Simulation summary

| Crystal | Space group | Case | Method | Remark | Computed E$_{gap}$ [eV] | expt. |
|---|---|---|---|---|---|---|
| MgCaSrPAs | Cmc2$_{1}$, No. 36 | 1.5 GPa | HSE | - | 1.75 | - |
| NiPdCo$_{2}$Fe$_{4}$ | P4mm, No. 99 | - | vdW-DF | - | 0.00 | - |
| Pd$_{2}$Zr$_{2}$Hf$_{2}$AgMg | P4mm, No. 99 | superlattice with 1/1 periodicity | GGA-PBEsol | - | 0.00 | - |
| Mg$_{2}$Te$_{3}$O$_{8}$ | C2/c, No. 15 | - | r²SCAN | - | 3.93 | - |
| (100)-oriented Rh2O3(II)-type Fe$_{2}$O$_{3}$ surface | - | 3.4 Å thin film | r²SCAN | - | 0.00 | bulk Fe2O3 (α): band gap 2.2 eV (300 K, indirect) |
| ZnH2C4O4 | C2/c | - | HSE | - | 4.69 | - |
| Bi$_{2}$Mn$_{2}$Sr | I4/mmm, No. 139 | 0.5 GPa | HSE | - | 0.49 | - |
| BiTbI$_{6}$ | C2, No. 5 | - | HSE | 4f levels left out | 3.49 | - |
| ordered Ti$_{0.5}$Zr$_{0.5}$S$_{1.5}$Se$_{0.5}$ | Pm, No. 6 | - | DD-r2SCANH | - | 0.83 | - |
| ordered ZrAl$_{0.5}$In$_{0.5}$ | I4/mmm, No. 139 | fixed Zr$_{2}$ZnIn cell | BEEF-vdW | - | 0.00 | - |
| InPd | - | (001) film, approximately 10 Å thick, with Sn on the outermost In sites | GGA-PBEsol | - | 0.00 | - |
| NiRuSc$_{2}$ | Fm$\bar{3}$m, No. 225 | - | HSE03+SOC | - | 0.00 | - |
| Al$_{2}$In$_{2}$BP$_{5}$ | Cm, No. 8 | -2.4% isotropic strain within the (010) plane | GW (G0W0@r2SCAN) | - | 1.41 | - |
| scheelite-type CaMoO4 | I41/a | - | HSE | - | 4.83 | band gap 4.76 eV (single crystal, optical absorption edge) |
| ordered Hf$_{0.5}$Ti$_{0.5}$S$_{0.5}$SeTe$_{0.5}$ | Pm, No. 6 | [001]–[010] shear strain: +6.75% | HSE06+D3(BJ) | doubtful: the cells may differ in a second way, such as a distortion that only some of them made, so their differences needn't come from the stated change | 0.28 | - |
| Ni$_{7}$Ca$_{3}$C$_{2}$ | R$\bar{3}$m, No. 166 | - | r²SCAN | - | 0.00 | - |
| HfBi$_{2}$SrO$_{6}$ | R3, No. 146 | - | BLYP | - | 3.25 | - |
| Be$_{2}$SrK$_{2}$Cl$_{8}$ | R$\bar{3}$m, No. 166 | - | HSE | - | 6.47 | - |
| Li$_{6}$O$_{5}$PCl | F$\bar{4}$3m, No. 216 | - | HSE | - | 7.29 | - |
| HfScP$_{2}$ | I4$_{1}$/amd, No. 141 | - | HSE | - | 0.00 | - |
| Zr$_{8}$K$_{3}$O$_{8}$N$_{4}$ | P$\bar{3}$m1, No. 164 | - | r²SCAN | - | 0.00 | - |
| HfZn$_{2}$Cl$_{8}$ | C2/m, No. 12 | - | HSE | - | 4.81 | - |
| GaN$_{2}$H$_{6}$Cl$_{3}$ | C2/m, No. 12 | - | HSE | - | 4.85 | - |
| Pt$_{3}$La$_{2}$GeSi$_{4}$ | P$\bar{4}$m2, No. 115 | - | HSE | - | 0.00 | - |